DFT results

crystal & symmetry & system & lab value & theory & remark & result \\
\hline
LuRu2P2 & I4/mmm & - & - & r2SCAN & - & volumetric mass density 9.64 g cm⁻³; decomposition energy (negative if stable) -11 meV per atom; cohesive energy 5.82 eV atom⁻¹; DOS at the Fermi level 0.35 per eV per atom \\
K2MgCdBr6 & Pmn2_1 & gap: G0W0, wavelength: 589, thickness: 500 & - & r²SCAN with independent particles and G0W0's gap, at long wavelengths & - & long-wavelength refractive index (IPA) 1.74; Δn(ω→0) in the IPA 0.004 \\
ThCoAl & C2/m & - & - & r2SCAN & - & volume 19.5 Å³ per atom \\
Sc2BC2 & I4/mmm & - & - & PBEsol & - & volume 11.5 Å³ per atom \\
ZrMoN & P3m1 & - & - & r2SCAN & - & θ_D^el 519.8 K \\
MnCo & P-6m2 & (11-20) face, 8.5 Å thin film & - & r2SCAN & doubtful & E_surf 3.73 J m⁻² \\
NaClO4 & I4_1/a & nonmagnetic calculation & NaClO4 (Cmcm): cohesive energy = 2.818 eV per atom; NaClO4 (phase not stated): density = 2.499 g/cm³ (orthorhombic) & r2SCAN & - & volumetric mass density 2.74 g cm⁻³; cohesive energy 2.91 eV atom⁻¹ \\
RbMoO3 & Fd-3m & nonmagnetic calculation & - & r2SCAN & - & volumetric mass density 5.17 g cm⁻³; cohesive energy 5.00 eV atom⁻¹; DOS at the Fermi level 1.333 per eV per atom \\
NbMo2 & I4/mmm & - & - & PBEsol & - & single-crystal elastic constant C13 155.1 GPa; single-crystal elastic constant C33 424.1 GPa; single-crystal elastic constant C44 87.29 GPa; VRH Poisson's ratio 0.315; polycrystalline P-wave velocity 6.282 km s⁻¹; shear sound speed (polycrystalline) 3.268 km s⁻¹ \\
Zn4Te3Se & P-43m & - & - & PBEsol & - & K_0 53 GPa \\
MgSiS3 & R-3 & - & - & PBEsol & - & single-crystal elastic constant C13 44.17 GPa; single-crystal elastic constant C33 139.7 GPa; single-crystal elastic constant C44 38.47 GPa; VRH Poisson's ratio 0.276; polycrystalline P-wave velocity 7.202 km s⁻¹; shear sound speed (polycrystalline) 4.008 km s⁻¹ \\
NiMnO3 & R3c & - & - & r2SCAN & - & volumetric mass density 5.81 g cm⁻³; decomposition energy (negative if stable) 67 meV per atom; cohesive energy 4.96 eV atom⁻¹ \\
B2 IrAl & Pm-3m & - & - & PET-MAD-S 1.6 (machine-learned potential) & - & volume 13.5 Å³ per atom \\
MgBeSe2 & P3m1 & - & - & PBEsol & - & volumetric mass density 3.727 g cm⁻³; average nearest-neighbor distance 2.311 Å; a 3.877 Å; lattice constant c 6.545 Å; mean bond length between the Be site and its 4 nearest neighbours 2.306 Å \\
CaSnN2 & R-3m & - & band gap = 2.3 eV (UV-vis diffuse reflectance) & HSE06 & - & calculated direct gap E_g^dir 2.90 eV \\
K3Cu4F12 & P4/mmm & - & - & r2SCAN & - & highest magnetic moment on any atom 0.95 μB; μ_0M_s 0.00 T; absolute spin polarisation at the Fermi level 0.0 % \\
RbB2F7 & Cm & - & - & r2SCAN & - & calculated electronic band gap 8.92 eV \\
Lu2Hf2O7 & C2/m & - & - & r2SCAN & - & net magnetic moment μ 0.00 Bohr magnetons per atom \\
BaCrAsF & P4/nmm & - & - & r2SCAN & - & volumetric mass density 5.41 g cm⁻³; decomposition energy (negative if stable) -17 meV per atom; cohesive energy 4.36 eV atom⁻¹; DOS at the Fermi level 0.33 per eV per atom \\
RhZn2 & Cmcm & - & - & r2SCAN & - & volumetric mass density 9.62 g cm⁻³; decomposition energy (negative if stable) -4 meV per atom; cohesive energy 3.22 eV atom⁻¹; DOS at the Fermi level 0.21 per eV per atom \\
cubic CaF2 & - & under an applied pressure of 2 GPa & CaF2 (Fm-3m) at ambient pressure: band gap = 11.8 eV & PBE+D3(BJ) & - & calculated electronic band gap 7.60 eV \\
NaAsS2 & P2_1/c & - & band gap = 2.23 eV & HSE06 & - & calculated direct gap E_g^dir 2.16 eV \\
LiSi2BO6 & I-42d & - & LiSi2BO6 (P21): volume = 11.12 Å³/atom (diffraction) & PBE & - & volume 10.8 Å³ per atom \\
BaGaGe5 & C2 & - & - & PBEsol & - & volume 24.5 Å³ per atom \\